Computed values

Within MACE-MPA-0 (machine-learned potential), BaBiPO6 [P312] is found to have a lowest zone-centre optic mode frequency (negative when imaginary) of 80.35 cm-1.
A substitutional Er impurity at the As site (Er_As) in orthorhombic Ga₂Al₂As₂O₉ [Pbam, orthorhombic] was studied in r²SCAN with HSE06 band edges (remark: 4f levels left out), where its (0/1+) charge transition level above the VBM equals 0.88 eV, its (0/1+) charge transition level below the CBM equals 4.12 eV, its (2−/0) charge transition level above the VBM equals 4.26 eV and its (2−/0) charge transition level below the CBM equals 0.74 eV.
Within DFT-PBEsol, tetragonal MoRu₂Ni₂ [I4mm, tetragonal] (remark: without LO-TO splitting) is found to have a highest phonon wavenumber at q = 0 (without LO–TO splitting) of 254 cm-1.
Within r²SCAN with HSE06 band edges, B vacancy in Ba2Ca(BO3)2 [C2/m] (remark: further charges may be stable) is found to have an unpaired-spin count for q = +2 of 1, an unpaired-spin count for q = +1 of 0.00, an unpaired-spin count for q = -1 of 0.00 and an unpaired-spin count for q = -3 of 0.00.
orthorhombic TaMnFe [Imma, orthorhombic] was studied in DFT (r2SCAN), where its smallest iron–iron separation d_min equals 2.40 angstrom, its shortest Mn–Fe bond length equals 2.43 angstrom and its shortest Ta–Mn bond length equals 2.83 angstrom.
Within r²SCAN+rVV10, KTlPuCl6 [P-31c] is found to have a Nv at 300 K of 4.8e+20 per cm³, a splitting between the top valence band and the next same-spin band of 0.00 eV and an absolute energy difference between the majority- and minority-spin VBMs of 0.06 eV.
Within r²SCAN+rVV10 with HSE06 band edges, AgInO₂ (011̄2) (R3̄m) covered by Ca₂SiO₄ (100) (Pnma) is found to have a VBO (Ca₂SiO₄ − AgInO₂) of -0.927 eV and a CBO (Ca₂SiO₄ − AgInO₂) of 3.39 eV.
Within Stillinger-Weber (force field), trigonal HgZn₅S₅Se [P3m1, trigonal] (remark: without LO-TO splitting) is found to have a highest phonon wavenumber at q = 0 (without LO–TO splitting) of 461 cm-1.
Within r²SCAN+rVV10, recoil-free γ-ray resonance absorption by tin-119 in monoclinic Sn₂SiSe₄ [P2₁/c, monoclinic] is found to have an average isomer shift relative to CaSnO₃ or SnO₂ of 3.59 mm/s.
tetragonal ordered Cd₀.₅Zn₀.₅Sc [P4/mmm, tetragonal] was studied in PET-MAD-S 1.6 (machine-learned potential), where its frequency of the highest optical mode at Γ in the computed cell equals 231.1 cm-1.
Experimentally, AgNpO2(SeO3) (P-1) has a volume of 14.67 Å³/atom (193 K, diffraction). AgNpO2(SeO3) [P-1] was studied in DFT (r2SCAN), where its V/N equals 14.9 Å³/atom.
RbF (100) (Fm3̄m)/SrSe (100) (Fm3̄m) was studied in r²SCAN+rVV10, where its work of separation W_sep equals 0.335 J/m2, its shortest interatomic distance across the interface equals 2.52 angstrom and its interface dipole potential equals -2.49 eV.
A Zn vacancy (V_Zn) in trigonal ordered Cd₀.₂Zn₀.₈S [P3m1, trigonal] (site 1b at 1/3 2/3 0.1, in the growth that favours it most) was studied in r²SCAN with HSE06 band edges (remark: further charges may be stable), where its formation energy E_f of the defect with charge +2 for a Fermi level at the top of the valence band equals 2.01 eV, its formation energy E_f of the defect with charge +1 for a Fermi level at the top of the valence band equals 2.75 eV, its formation energy E_f of the defect with charge 0 for a Fermi level at the top of the valence band equals 2.55 eV, its formation energy E_f of the defect with charge -1 for a Fermi level at the top of the valence band equals 2.65 eV and its formation energy E_f of the defect with charge -2 for a Fermi level at the top of the valence band equals 3.62 eV.
Within r²SCAN with spin–orbit coupling, valence-band holes in chalcopyrite Ga₀.₅Al₀.₅As is found to have an absolute Seebeck coefficient S(T = 300 K) at doping level N = 1e+18 cm⁻³ of 467 uV/K, an absolute Seebeck coefficient S(T = 300 K) at doping level N = 1e+19 cm⁻³ of 274 uV/K, an absolute Seebeck coefficient S(T = 300 K) at doping level N = 1e+20 cm⁻³ of 116 uV/K and an absolute Seebeck coefficient S(T = 300 K) at doping level N = 1e+21 cm⁻³ of 46 uV/K.
Within r²SCAN with HSE06's shift, amorphous Si₀.₈₅Al₀.₀₉B₀.₀₆O₀.₅₆N₀.₉₁ (remark: a learned potential made the glass) is found to have a calculated optical band gap (Tauc) of 4.851 eV and a RI at 633 nm of 1.839.
BaAu2BiP [P21/m] was studied in r²SCAN+rVV10, where its interband ε2 at 3 eV equals 12 and its interband ε2 at 5 eV equals 6.9.
Within DFT (r2SCAN), monoclinic HfTi₄Ru [C2/m, monoclinic] is found to have a Hf 5d partial density of states at the Fermi level per eV per Hf atom of 0.48, a Ti 3d partial density of states at the Fermi level per eV per Ti atom of 0.85 and a Ru 4d partial density of states at the Fermi level per eV per Ru atom of 0.15.
Within r²SCAN with HSE06 band edges, a substitutional O impurity at the N site (O_N) in cubic Mg₃N₂ (magnesium nitride) [Ia3̄, cubic] (site 24d at 0.28 0 0.25) (remark: further charges may be stable) is found to have a (0/1+) charge transition level above the VBM of 2.72 eV and a (0/1+) charge transition level below the CBM of 0.03 eV.
Within DFT (r2SCAN), tetragonal Sc₉Mg₅Ni₄ [P4/mmm, tetragonal] is found to have a Vzz(Ni) of -3.70 ×10²¹ V/m², a quadrupole asymmetry parameter for nickel of 0.05, an absolute value of the nuclear quadrupole coupling constant of nickel of 14.5 MHz and a highest Ni NQR frequency of 7.25 MHz.
rutile molybdenum dioxide [P4₂/mnm, tetragonal] was studied in r²SCAN+U, where its average phonon frequency of the Mo atoms equals 243 cm-1 and its average phonon frequency of the O atoms equals 435 cm-1.
orthorhombic NbMoNi₆ [Pmm2, orthorhombic] was studied in DFT (r2SCAN), where its Drude plasma frequency equals 3.2 eV, its RMS Fermi speed equals 0.26 ×10⁶ m/s, its spin-summed Fermi-level DOS equals 0.65 per eV per atom, its total e–ph coupling constant equals 0.26, its λtr equals 0.26 and its phonon energy ħω where cumulative λtr(ω) reaches λtr/2 equals 23 meV.
Within r²SCAN shifted to the HSE06 gap, Tl2Ca4O6(CO3) [Imm2] is found to have a calculated absorption onset relative to the band gap of 1.30 eV, a threshold energy for direct absorption of 10 per micrometer of 4.13 eV, a direct optical absorption coefficient α at λ = 589 nm of 0.00 per μm and a η_max of an ideal 0.5 μm thick solar cell (direct transitions only) of 0.1 %.
PdSiSe3 [C2/m] was studied in r²SCAN+rVV10, where its second-order elastic constant C44 equals 20.5 GPa, its second-order elastic constant C55 equals 4.4 GPa, its second-order elastic constant C66 equals 7.0 GPa, its second-order elastic constant C15 equals -0.3 GPa, its second-order elastic constant C25 equals -0.4 GPa and its second-order elastic constant C35 equals -0.1 GPa.
Within DFT (r2SCAN), orthorhombic Sc₂Pd [Pnma, orthorhombic] is found to have a Vzz(Pd) of 6.64 ×10²¹ V/m², a quadrupole asymmetry parameter for palladium of 0.58, an absolute value of the nuclear quadrupole coupling constant of palladium of 106 MHz and a highest Pd NQR frequency of 30.0 MHz.
Within hybrid DFT (HSE06), hexagonal Mo₄AuC₂As [P6̄m2, hexagonal] is found to have a DOS within ~0.2 eV of EF of 0.486 states/eV per atom.
Within r²SCAN+rVV10, monoclinic C₁₀H₁₀N₂O₂S [Cc, monoclinic] is found to have a VB1–VB2 splitting of 0.11 eV.
rhombohedral CeBi₂MnO₆ [R3, rhombohedral] was studied in r²SCAN+U, where its m(Ce) equals 0.10 Bohr magnetons and its m(Mn) equals 4.22 Bohr magnetons.
monoclinic AgPt₂Se₄ [P2/m, monoclinic] was studied in DFT (r2SCAN), where its VB1–VB2 splitting equals 0.31 eV.
Sc2PtCu2 [Immm] was studied in DFT (r2SCAN), where its reflectance at 450 nm equals 41 %, its reflectance at 550 nm equals 49 %, its reflectance at 633 nm equals 56 % and its reflectance at 650 nm equals 57 %.
Rh2RuTe6 [Pnma] was studied in r²SCAN+rVV10, where its V/N equals 23.5 Å³/atom.
Within r²SCAN+rVV10, tetragonal La₂RhBi₄ [P4̄m2, tetragonal] is found to have a lightness (L*) of 72, an a* value of 10, a CIELAB b* of 8 and a colour coordinate C* (CIELAB) of 13.
Na₂PtO₂ (001) (Immm)/CaCl₂ (110) (Pnnm) was studied in r²SCAN+rVV10, where its work of separation W_sep equals 0.542 J/m2, its shortest interatomic distance across the interface equals 2.30 angstrom and its interface dipole potential equals -2.28 eV.